First-principles data

GeO2 (Ima2)
functional: r2SCAN+SOC
computed Eg (direct): 4.627 eV
experiment: GeO2 (rutile, P42/mnm): band gap 4.68 eV (10 K, optical absorption)

MoN2 (P-6m2)
functional: SCAN
computed Eg (direct): 1.273 eV

Ga4Al2BP7 (R3m)
functional: WC
computed Eg (direct): 0.749 eV

RbInBiH (P3m1), with the lattice vectors of CsInBiH
functional: r²SCAN
computed Eg (direct): 0.178 eV

NaYRuH6 (F-43m)
functional: HSE
computed Eg (direct): 3.997 eV

Ba2AuAlO4 (P4/mmm)
functional: LAK
computed Eg (direct): 2.465 eV

Y2LuAlS6 (R3)
functional: HSE
computed Eg (direct): 3.463 eV
direction-averaged hole mass mh (harmonic mean): 0.538 m_0

MgHfO3 (R-3)
functional: HSE
computed Eg (direct): 6.798 eV

NaLiBe2As2 (P-3m1)
functional: HSE
computed Eg (direct): 2.553 eV

COTe (R3m), ε_[11-20] = +1%, uniaxial
functional: SCAN0
computed Eg (direct): 5.017 eV

Pb3SnS4 (C2/c), -1.5% uniaxial strain along [001]
functional: HSE03
computed Eg (direct): 0.221 eV

Hg2Zn5S7 (I-4m2), -1% biaxial strain in the (001) plane
functional: HSE
computed Eg (direct): 1.719 eV
direction-averaged hole mass mh (harmonic mean): 0.496 m_0
total energy per atom referenced to zero strain: 1.034 meV per atom
average in-plane normal stress (+ tensile, − compressive): -0.780 GPa